{"compound": "cubic Cs₂KMoF₆", "space_group": "Fm3̄m", "method": "r2SCAN+U", "crystallographic density D_x [g cm⁻³]": 4.36, "energy relative to the most stable decomposition products [meV per atom]": -59, "measured": "density 4.32 g/cm³ (elpasolite, powder)"}
{"compound": "InSCl", "space_group": "R3m", "method": "rev-vdW-DF2", "total magnetic moment per atom [μB per atom]": 0.00}
{"compound": "triclinic Cs₃Ni₂AsO₂(AsO₄)₂", "space_group": "P1", "method": "r2SCAN+U", "crystallographic density D_x [g cm⁻³]": 4.49, "energy relative to the most stable decomposition products [meV per atom]": 17}
{"compound": "rhombohedral TiVO₃", "space_group": "R3̄", "method": "r2SCAN linear response, Monte Carlo", "Néel point calculated by the linear-response method [K]": 495}
{"compound": "SrLa4Ti4O15", "space_group": "P-3c1", "method": "r2SCAN", "r2SCAN electronic dielectric constant": 5.52}
{"compound": "monoclinic diboron hexahydride", "space_group": "P2₁/c", "method": "r2SCAN+D4", "volume [Å³/atom]": 9.0, "measured": "volume 9.92 Å³/atom (diffraction)"}
{"compound": "WSTe", "space_group": "P-3m1", "system": "sheet, 2 layers", "method": "rev-vdW-DF2", "energy of cleavage [J/m²]": 0.36}
{"compound": "V2C", "space_group": "P-3m1", "system": "on the lattice of Ta2C", "method": "revPBE", "density of states N(E) averaged over approximately E_F ± 0.2 eV [states/eV per atom]": 0.971, "Fermi-surface average of v_F [10⁵ m/s]": 1.724}
{"compound": "cubic CdIn₃", "space_group": "Pm3̄m", "method": "PBEsol with the coupling to phonons", "Sommerfeld coefficient [mJ/(mol K²)]": 6.95}
{"compound": "cubic niobium monotelluride", "space_group": "Fm3̄m", "method": "LDA", "total magnetic moment per atom [μB per atom]": 0.00}
{"compound": "rhombohedral AgCuAl₂", "space_group": "R3m", "method": "PBEsol", "density of states N(E) averaged over approximately E_F ± 0.2 eV [states/eV per atom]": 0.277, "Fermi-surface average of v_F [10⁵ m/s]": 9.065, "Voigt–Reuss–Hill shear modulus [GPa]": 42.22, "VRH-averaged elastic modulus E [GPa]": 112.2, "single-crystal elastic constant C11 [GPa]": 151.4, "single-crystal elastic constant C12 [GPa]": 87.33}
{"compound": "rutile-type osmium dioxide", "method": "PBEsol", "density of states N(E) averaged over approximately E_F ± 0.2 eV [states/eV per atom]": 0.463, "ħω_p (directional average) [eV]": 3.430, "intraband plasma frequency ω_p (E ∥ ab) [eV]": 3.465, "intraband plasma energy for polarisation parallel to the c axis [eV]": 3.359, "bulk resistivity × MFP, directional mean [10⁻¹⁶ Ω m²]": 15.48, "(ρλ)_ab [10⁻¹⁶ Ω m²]": 15.22}
{"compound": "Mg2GeO4", "space_group": "Fd-3m", "system": "+1.5% biaxial strain in the (001) plane", "method": "PBEsol", "remark": "without LO-TO splitting", "highest-frequency Γ mode without LO–TO splitting [cm^-1]": 729, "measured": "unstrained Mg2GeO4 (Fd-3m): highest zone-centre phonon 777 cm⁻¹ (powder, Raman)"}
{"compound": "Rb2Te5", "space_group": "C2/m", "method": "r2SCAN, of the electrons alone, at long wavelengths", "birefringence": 1.245, "refractive index": 3.438}
{"compound": "hexagonal TiTaAg₂", "space_group": "P6̄m2", "method": "PBE", "volume [Å³/atom]": 17.6}
{"compound": "MgCNi3", "space_group": "Pm-3m", "system": "+1% biaxial strain in the (001) plane", "method": "PBEsol", "remark": "without LO-TO splitting", "highest-frequency Γ mode without LO–TO splitting [cm^-1]": 629}